Computed values

| compound | symmetry | system | method | remark | result | measured |
|---|---|---|---|---|---|---|
| Th$_{2}$N$_{2}$S | #164 | - | r2SCAN | - | V/N 19.4 Å³/atom | - |
| Al$_{2}$TaTi | #123 | - | PBEsol | without LO-TO splitting | maximum zone-center phonon frequency (no LO-TO splitting) 311 cm⁻¹ | - |
| CaPbTi2O6 | P4mm | neutral Pb-on-Ti antisite (site 1 of 2), 40-atom cell, from the pure elements | PBEsol | - | defect formation enthalpy ΔH$_{f}$ 8.40 eV | - |
| Ru$_{2}$TiLu | #225 | - | PET-OMAD-S (machine-learned potential) | - | v$_{t}$ (polycrystal) 2.326 km s⁻¹; Debye temperature derived from elastic moduli 309.7 K | - |
| InTiN$_{2}$ | #123 | - | LDA | - | V/N 10.8 Å³/atom | - |
| tetragonal sodium thioantimonate | #114 | - | G0W0 from r2SCAN (with r2SCAN's spin-orbit coupling added) | - | minimum vertical band gap from one-shot GW with spin-orbit coupling 3.86 eV; lowest direct bandgap relative to the fundamental bandgap (one-shot GW with spin-orbit interaction) 0.00 eV | - |
| CuAu-ordered InGaP2 | P-4m2 | - | PBE | - | calculated band gap E$_{g}$ 0.99 eV | InGaP2 (phase not stated): band gap = 1.8 eV |
| NbBr5 | C2/m | - | r2SCAN+D4 | - | net magnetic moment μ 0.00 μ_B/atom | - |
| Ga$_{2}$SeS | #187 | S$_{\mathrm{Ga}}^{×}$ center (next to 1 Ga and 3 Se), periodic cell with 32 atoms | r2SCAN+D3(BJ) | - | total magnetic moment per cell 1.001 μ_B; largest local spin magnetic moment μ$_{spin}$ 0.338 μ_B | - |
| PdBa$_{2}$Br$_{2}$ | #164 | - | HSE06 | - | calculated band gap E$_{g}$ 1.99 eV | - |
| HgCu$_{2}$Ti | #225 | - | r2SCAN | - | net magnetic moment μ 0.00 μ_B/atom | - |
| Se$_{4}$IBr | #1 | - | HSE06 | - | calculated direct band gap 1.52 eV | - |
| Ta2B | P-3m1 | - | PET-OMat-S (machine-learned potential) | - | elastic constant C$_{44}$ 80.84 GPa; polycrystalline Poisson's ratio ν (Hill average) 0.307; aggregate compressional wave velocity V$_{P}$ 4.826 km s⁻¹; v$_{t}$ (polycrystal) 2.547 km s⁻¹; Debye temperature derived from elastic moduli 347.1 K | Ta2B (I4/mcm): Debye temperature = 328 K (calorimetric, traces of γ-TaB, low-temperature specific heat) |
| UAsSe | #129 | - | r2SCAN+rVV10 | - | V/N 22.8 Å³/atom | volume = 22.11 Å³/atom (diffraction) |
| Hg$_{2}$TeI$_{2}$ | #9 | - | HSE06 | - | calculated band gap E$_{g}$ 2.31 eV | - |
| PbAgSr | #187 | - | r2SCAN | - | calculated band gap E$_{g}$ 0.00 eV | - |
| KAs$_{4}$O$_{6}$Br | #191 | - | PBEsol | - | lowest zone-center optical phonon frequency (negative if imaginary) 26.32 cm⁻¹ | - |
| Co$_{6}$WTa | #187 | - | PBE | - | heat of formation -0.16 eV/atom | - |
| half-Heusler NiTiGe | #216 | - | SCAN | - | V/N 14.6 Å³/atom | - |
| CrICl | #15 | - | r2SCAN+U | - | maximum atomic magnetic moment μ$_{max}$ 3.49 μ_B; J$_{s}$ 0.00 T; energetic preference for ferromagnetism over the lowest-lying alternative ordering -6 meV per magnetic atom | - |
| Sc6WO12 | R-3 | - | r2SCAN | - | density ρ 4.98 g/cm^3; signed distance to the hull of all other phases (positive above) -10 meV/atom; cohesive energy E$_{c}$ 7.05 eV/atom | - |
| CuBr (copper(I) bromide) | #63 | - | r2SCAN+rVV10 | - | heat of formation -0.28 eV/atom | CuBr (sphalerite, F-43m): formation enthalpy = -104.6 kJ/mol, or -0.5421 eV/atom |
| LiLaTa2O7 | I-4m2 | - | r2SCAN | - | calculated band gap E$_{g}$ 2.83 eV | - |
| FeAs$_{2}$ (iron diarsenide) | #58 | - | GW (G0W0 from PBEsol) | - | calculated band gap E$_{g}$ 0.42 eV | band gap = 0.2 eV (marcasite/loellingite type, 300 to 550 K, thermal gap, from slope Eg/2kT, resistivity vs temperature) |